First-principles data

## Cu2Ga2Sn (P-3m1)
PET-OMat-S (machine-learned potential) results
volume per atom: 18 Å³ per atom

## Sr3Mg2Ag2Bi4 (P-3m1, No. 164)
vdW-DF2 results
volume per atom: 34 Å³ per atom

## Au7Ni2In2 (Immm, No. 71)
MACE-MPA-0 (machine-learned potential) results
volume per atom: 18 Å³ per atom

## NaHg2InS4 (I-42m)
r2SCAN results
volume per atom: 26 Å³ per atom

## FeRuGa (P1, No. 1)
MACE-MPA-0 (machine-learned potential) results
volume per atom: 13 Å³ per atom

## SrGa4Te7 (Pmn21)
r2SCAN+rVV10 results
volume per atom: 33 Å³ per atom

## NaMgAlB26C6N20 (P3)
r2SCAN results
volume per atom: 10 Å³ per atom

## ruthenium sesquisilicide (Pbcn, No. 60)
B3LYP results
volume per atom: 14 Å³ per atom
expt.: volume = 13.45 Å³/atom (diffraction)

## Mn3CrSe6 (R-3)
r2SCAN results
volume per atom: 21 Å³ per atom

## W3Mo5 (P4mm, No. 99)
PBEsol results
volume per atom: 15 Å³ per atom

## KScSe2 (P-3m1, No. 164)
PET-OMAD-S (machine-learned potential) results
volume per atom: 26 Å³ per atom

## Bi4InS7 (Cm, No. 8)
r2SCAN+rVV10 results
volume per atom: 25 Å³ per atom

## Li2CoH2 (I4/mmm, No. 139)
r2SCAN+rVV10 results
volume per atom: 8 Å³ per atom

## C6H4FNO (P21)
PET-MAD-S 1.6+D3(BJ) (machine-learned potential) results
volume per atom: 11 Å³ per atom

## BaAuInGe2 (I4mm, No. 107)
PBEsol results
volume per atom: 24 Å³ per atom

## WMoSi3C5 (R3m)
SevenNet-l3i5 (machine-learned potential) results
volume per atom: 11 Å³ per atom

## HfTaGaC (P-3m1, No. 164)
r2SCAN results
volume per atom: 15 Å³ per atom

## IrTaNbO7 (Cc, No. 9)
r2SCAN+rVV10 results
volume per atom: 11 Å³ per atom

## RhNiCu5 (Cm)
r2SCAN results
volume per atom: 12 Å³ per atom

## C15H14BrNO (P-1, No. 2)
r2SCAN+rVV10 results
volume per atom: 10 Å³ per atom

## AlGeTe3 (P-31m, No. 162)
r2SCAN results
volume per atom: 31 Å³ per atom

## La3CI5 (P-1, No. 2)
r2SCAN+rVV10 results
volume per atom: 38 Å³ per atom

## Al5PN2Sb2 (Imm2, No. 44)
LDA results
volume per atom: 18 Å³ per atom

## chalcopyrite BeSiAs2
PET-OMat-S (machine-learned potential) results
volume per atom: 19 Å³ per atom